When cubic Ce2Pd21Si6 [Fm-3m] is calculated with r2SCAN, the first-neighbor distance r(Pd–Si) is 2.38 Å, the shortest Pd–Pd distance is 2.67 Å and the first-neighbor distance r(Ce–Pd) is 2.85 Å.
We ran PBEsol on InB3As4 [Cm] and found that its volume is 21.9 Å^3/atom.
When As2SSe2 [R-3m] (+3% biaxial strain in the (0001) plane, other dimensions held) is calculated with r2SCAN+D3(BJ), the strain energy E_s is 18.24 meV atom⁻¹ and the ⟨σ_∥⟩ (tension positive) is 4.139 GPa.
When cubic Mg3CdTe4 [P-43m] is calculated with GW (G0W0 from r2SCAN), the theoretical E_g^dir is 3.39 eV, the VBM quasiparticle weight Z is 0.78, the QP weight at the CBM is 0.81, the theoretical band gap including spin-orbit coupling is 3.14 eV and the theoretical spin-orbit-corrected direct band-gap energy is 3.14 eV. Measurements on Mg3CdTe4 (alloy, F-43m) find a band gap of 2.8 eV (film).
When trigonal BaIrSiO6 [P312] is calculated with optB86b-vdW, the DOS within ~0.2 eV of E_F is 0.648 states/eV per atom, the DOS spin polarization near E_F is 28.37 % and the highest spin moment of any atom is 0.770 μ_B.
When N on the O site (N(O)) in glassy ZnSnO3 (site-to-site average) is calculated with HSE06 (remark: this method failed its lab check; a learned potential made the glass), the effective correlation energy U for charge state 0 is 0.16 eV.
When Rb2MoI5Br [Fmm2] is calculated with r2SCAN+U+rVV10 shifted to the HSE06 gap, the RI at 589 nm (along a) is 1.96, the index of refraction for b-polarized light (589 nm) is 2.27 and the refractive index n in the crystallographic c direction at λ = 589 nm is 1.89.
We ran r2SCAN+U on beta-cupric pyrophosphate [C2/m] and found that its average net Bader charge per Cu atom is 1.35 e, its average net Bader charge per P atom is 3.91 e and its average net Bader charge per O atom is -1.50 e.
When tetragonal Ba2Zn5Ga3 [P-4m2] is calculated with r2SCAN, the average net Bader charge per Ba atom is 1.21 e, the average net Bader charge per Zn atom is -0.25 e and the average net Bader charge per Ga atom is -0.39 e.
When orthorhombic Cu6Au5In [Cmmm] is calculated with r2SCAN, the average Bader volume per Cu atom is 11.5 Å^3, the average Bader volume per Au atom is 18.6 Å^3 and the average Bader volume per In atom is 15.7 Å^3.
When V6SnGe [Pm-3] is calculated with AM05, the DOS within ~0.4 eV of E_F is 1.300 states/eV per atom and the mixing enthalpy with respect to Pm-3n V3Sn and Pm-3n V3Ge is 15.35 meV atom⁻¹.
We ran HSE06 on Ag on the Mg site (Ag(Mg)) in tetragonal Ag2MgSnS4 [P-42m] and found that its (0/-1) thermodynamic transition level above the valence band edge is 0.38 eV and its (0/-1) thermodynamic transition level below the conduction band edge is 1.22 eV.
When tetragonal ScTi3Sb2 [I4mm] is calculated with r2SCAN, the bare intraband plasma frequency ħω_p is 2.36 eV, the minimum Drude plasma frequency over polarization directions is 2.00 eV, the lowest plasmon energy is 16.78 eV, the solar absorptance α_s (opaque) is 48 %, the VLT (10 nm film) is 35 % and the hyperbolic bandwidth is 0.00 eV.
We ran r2SCAN with HSE06 band edges on Sn on the Sb site (Sn(Sb)) in half-Heusler ZrRhSb (under the most favorable growth conditions for the defect) and found that its E_f(q = 0, E_F = E_VBM) is 0.29 eV and its E_f(q = -1, E_F = E_VBM) is 0.31 eV.
We ran r2SCAN on monoclinic Rh3Zn2In2 [C2/m] and found that its single-crystal elastic constant C44 is 49.2 GPa, its single-crystal elastic constant C55 is 31.2 GPa, its single-crystal elastic constant C66 is 59.9 GPa, its single-crystal elastic constant C15 is 17.0 GPa, its single-crystal elastic constant C25 is 29.2 GPa and its single-crystal elastic constant C35 is 38.7 GPa.
When I4/mcm Ta2Si(112) on Fd-3m C(111) is calculated with r2SCAN+rVV10 with HSE06 band edges (remark: this method failed a lab check: a barrier's change between two metals on one substrate), the electron barrier height is 3.99 eV and the hole barrier height is 1.31 eV.